Simulation summary

| Compound | Symmetry | Method | Result | measured |
|---|---|---|---|---|
| F7N3Ni2O3 | P1 | HSE06 | calculated smallest valence-to-conduction band separation at the same k-point 2.51 eV | - |
| Ca2Na3Se6Ta | C2/m | HSE06 | calculated smallest valence-to-conduction band separation at the same k-point 1.93 eV; calculated E_gap with SO coupling 1.53 eV; calculated direct gap Eg,dir with spin-orbit coupling included 1.71 eV | - |
| lanthanum oxysulfide | P63/mmc | HSE06 | calculated smallest valence-to-conduction band separation at the same k-point 4.04 eV; calculated E_gap with SO coupling 3.86 eV | - |
| F3InO4Ta2 | P4mm | HSE06 | calculated smallest valence-to-conduction band separation at the same k-point 3.63 eV | - |
| Br6FrK5 | C2/m | HSE06 | calculated smallest valence-to-conduction band separation at the same k-point 5.43 eV; calculated E_gap with SO coupling 5.25 eV; calculated direct gap Eg,dir with spin-orbit coupling included 5.25 eV | - |
| GeIn2Na2S6 | Cc | HSE06 | calculated smallest valence-to-conduction band separation at the same k-point 3.39 eV; calculated E_gap with SO coupling 3.38 eV | band gap 3.17 eV (powder, 298 K, UV-vis diffuse reflectance) |
| CaIrTeO6 | P-31c | HSE06 | calculated smallest valence-to-conduction band separation at the same k-point 1.76 eV | - |
| CrO8Pa2Sr | Cmmm | r2SCAN | calculated smallest valence-to-conduction band separation at the same k-point 0.78 eV; calculated E_gap with SO coupling 0.76 eV | - |
| BaTi(AsO4)2 | C2/m | HSE06 | calculated smallest valence-to-conduction band separation at the same k-point 4.38 eV; calculated E_gap with SO coupling 4.35 eV | - |
| LiO4RbTe | I-4 | HSE06 | calculated smallest valence-to-conduction band separation at the same k-point 4.96 eV; calculated E_gap with SO coupling 4.95 eV; calculated direct gap Eg,dir with spin-orbit coupling included 4.95 eV | - |
| galena (lead sulfide) | - | B3LYP | calculated smallest valence-to-conduction band separation at the same k-point 1.52 eV | smallest direct gap 0.41 eV (rocksalt, 300 K) |
| AsAuNaRb | P21/m | HSE06 | calculated smallest valence-to-conduction band separation at the same k-point 1.40 eV; calculated E_gap with SO coupling 0.86 eV; calculated direct gap Eg,dir with spin-orbit coupling included 1.25 eV | - |
| BaLaTcN4 | P21/m | HSE06 | calculated smallest valence-to-conduction band separation at the same k-point 2.88 eV; calculated E_gap with SO coupling 2.84 eV | - |
| O4PtSn | P2/m | HSE06 | calculated smallest valence-to-conduction band separation at the same k-point 1.54 eV; calculated E_gap with SO coupling 1.71 eV; calculated direct gap Eg,dir with spin-orbit coupling included 1.71 eV | - |
| LaMnO6Sb | P312 | HSE06 | calculated smallest valence-to-conduction band separation at the same k-point 4.41 eV | - |
| LiN3Si2 | Cmc21 | HSE06 | calculated smallest valence-to-conduction band separation at the same k-point 6.97 eV | - |
| Br3Cl4Nb3Se | P3m1 | r2SCAN+rVV10 | calculated smallest valence-to-conduction band separation at the same k-point 0.99 eV | - |
| I6NpPd | C2/m | HSE06 | calculated smallest valence-to-conduction band separation at the same k-point 1.59 eV | - |
| AgAlTeSe | Cc | GW (G0W0@r2SCAN) | calculated smallest valence-to-conduction band separation at the same k-point 2.40 eV; quasiparticle renormalization factor Z at the VBM 0.78; Z(CBM) 0.80; calculated E_gap with SO coupling 2.32 eV; calculated direct gap Eg,dir with spin-orbit coupling included 2.32 eV | - |
| Hg5S4O14 | P-1 | HSE06 | calculated smallest valence-to-conduction band separation at the same k-point 3.57 eV; calculated E_gap with SO coupling 3.49 eV | - |
| Cr5InSe8 | Cm | HSE06 | calculated smallest valence-to-conduction band separation at the same k-point 1.05 eV | - |
| CdSnGeAsP | P1 | HSE06 | calculated smallest valence-to-conduction band separation at the same k-point 0.87 eV; calculated E_gap with SO coupling 0.00 eV | - |
| N2ScY | P4/mmm | HSE06 | calculated smallest valence-to-conduction band separation at the same k-point 0.99 eV; calculated E_gap with SO coupling 0.96 eV | - |
| ordered CsLiSe0.5S0.5 | P21/m | HSE06 | calculated smallest valence-to-conduction band separation at the same k-point 3.42 eV; calculated E_gap with SO coupling 3.28 eV; theoretical density 3.39 g cm⁻³; energy above the convex hull of competing phases 31 meV/atom | - |